Computed values

We ran PBEsol on ordered NaI0.25Cl0.75 in Pm-3m, #221 and found that its Hill-averaged shear modulus GH is 12.43 GPa, its Young's modulus E in the Hill approximation is 31.39 GPa, its highest Γ-point phonon frequency of the simulation cell is 231.6 cm⁻¹, its alloy formation enthalpy from the Fm-3m parent compounds NaCl and NaI is 54.31 meV per atom, its isotropic Poisson ratio (VRH) is 0.262 and its polycrystalline P-wave velocity is 3.804 km s⁻¹. We ran r2SCAN on Pd4PtHgSe in P4/mmm and found that its V/N is 16.6 Å^3/atom. We ran r2SCAN on Y2NiSi2 in C2/m, #12 and found that its heat of formation is -0.86 eV/atom. When AlB2N3 in I-4m2 (+1.6% biaxial strain in the (001) plane, other dimensions held) is calculated with revPBE, the electron band mass is 0.40 m0. In the lab, Ni3Sn2S2 (R-3m) shows a volume of 16.19 Å³/atom (diffraction). We ran PET-MAD-S 1.6 (machine-learned potential) on shandite-type Ni3Sn2S2 in R-3m and found that its V/N is 16.4 Å^3/atom. When KNi4S4 in I4/m (double counting: fixed, kelvin: 600) is calculated with PBEsol+DMFT at 600 K with a fixed double counting, paramagnetic, the DMFT gap in the paramagnetic phase is 0.0 eV, the effective mass enhancement from dynamical mean-field theory is 1.5, the γ_DMFT per f.u. is 26.1 mJ/(mol K²), the maximum persistent local moment μ_loc (one Cartesian component, paramagnetic DMFT) is 0.2 μB and the maximum instantaneous local moment along a single axis (DMFT) is 1.09 μB. When an atomically thin sheet of 2H-CdI2 in P-3m1, #164 (3 layers) is calculated with PBE+D3(BJ), the energy of cleavage is 0.23 J m-2. When Zr3Al in Pm-3m, #221 (at 4 GPa) is calculated with r2SCAN, the N(E) within ~0.2 eV of EF is 0.671 states/eV per atom and the ⟨vF⟩ is 3.484 10⁵ m/s. When LaMgFeH5 in Imm2 is calculated with r2SCAN, the net spin moment is 0.00 μB/atom. When RaBaNi2O6 in P-6m2, #187 is calculated with r2SCAN, the mass density is 7.03 g cm⁻³, the E_compound − E_competing phases is 4 meV per atom and the cohesive energy Ec is 4.91 eV/atom. When HfCdBi in P4/nmm, #129 is calculated with r2SCAN, the V/N is 24.8 Å^3/atom. When TlInS2 (C2/c) is measured, the band gap is 2.2 eV (indirect). We ran HSE06, changed by as much as spin-orbit coupling changes PBE's on TlSe-type TlInS2 (gap: HSE06, wavelength: 589, thickness: 500) and found that its theoretical band gap including spin-orbit coupling is 1.28 eV.